{"formula": "Ge(PO4)F", "sg": "Pnma", "xc": "r²SCAN", "K_0 [GPa]": 99}
{"formula": "CH7CuN9", "sg": "C2/c", "xc": "r2SCAN+rVV10", "K_0 [GPa]": 30}
{"formula": "Ag2SiTe3", "sg": "Cc", "xc": "r²SCAN", "K_0 [GPa]": 42}
{"formula": "O3-TiNaO₂", "xc": "r²SCAN", "K_0 [GPa]": 133}
{"formula": "Sr₃STe₂", "sg": "P3̄m1, no. 164", "xc": "GGA-PBEsol", "K_0 [GPa]": 41}
{"formula": "HfMo5Ge2", "sg": "P-4m2", "xc": "GGA-PBEsol", "K_0 [GPa]": 230}
{"formula": "In₃AgHf₄", "sg": "I4/mmm, no. 139", "xc": "r²SCAN", "K_0 [GPa]": 110}
{"formula": "MgIrPtB", "sg": "Amm2", "xc": "r²SCAN", "K_0 [GPa]": 196}
{"formula": "Cu2HgGeSSe3", "sg": "Cm", "xc": "PET-MAD-S 1.6 (machine-learned potential)", "K_0 [GPa]": 60}
{"formula": "layered lithium cobaltate", "xc": "r2SCAN+U", "K_0 [GPa]": 164, "measured": "bulk modulus 141 GPa (layered rhombohedral (O3), powder, 300 K, high-pressure synchrotron XRD)"}
{"formula": "pyrochlore scandium pyrogermanate", "xc": "r2SCAN+rVV10", "K_0 [GPa]": 239}
{"formula": "sulvanite-type copper tantalum sulfide", "sg": "P4̄3m, no. 215", "xc": "r²SCAN", "K_0 [GPa]": 42}
{"formula": "NiAuS₂", "sg": "P2/c, no. 13", "xc": "r²SCAN", "K_0 [GPa]": 103}
{"formula": "Al₄Y₄O₁₁", "sg": "Pm, no. 6", "xc": "r²SCAN", "K_0 [GPa]": 189}
{"formula": "Mo₅Bi₁₄O₃₆", "sg": "C2, no. 5", "xc": "r²SCAN", "K_0 [GPa]": 73}
{"formula": "La₄Ba₃O₉", "sg": "R3, no. 146", "xc": "r²SCAN", "K_0 [GPa]": 94}
{"formula": "Hg₃Rh₅Fe₂Mn₂", "sg": "P4/mmm, no. 123", "xc": "r²SCAN", "K_0 [GPa]": 141}
{"formula": "garnet-type In₂Ca₃Si₃O₁₂", "xc": "r²SCAN", "K_0 [GPa]": 143}
{"formula": "Ti₂HfBa₃O₉", "sg": "P3̄m1, no. 164", "xc": "r²SCAN", "K_0 [GPa]": 177}
{"formula": "Fe₁₀BiO₁₆", "sg": "C2/m, no. 12", "xc": "r2SCAN+U", "K_0 [GPa]": 143}
{"formula": "Hg₃Mg₃Li₂SiS₉", "sg": "Cm, no. 8", "xc": "r²SCAN", "K_0 [GPa]": 48}
{"formula": "Ti₄CoS₈", "sg": "C2/m, no. 12", "xc": "r²SCAN", "K_0 [GPa]": 64}
{"formula": "La₂ZnN₂", "sg": "I4/mmm, no. 139", "xc": "GGA-PBEsol", "K_0 [GPa]": 108}
{"formula": "In₄Zn₃MgSr₂", "sg": "P4̄m2, no. 115", "xc": "r²SCAN", "K_0 [GPa]": 47}